Crystal	Symmetry	Functional	Volume [Å³ per atom]	lab value
Bi4Ti3O12	I4/mmm	DFT-r2SCAN	12.5	Bi4Ti3O12 (Fmmm): volume = 12.97 Å³/atom (diffraction)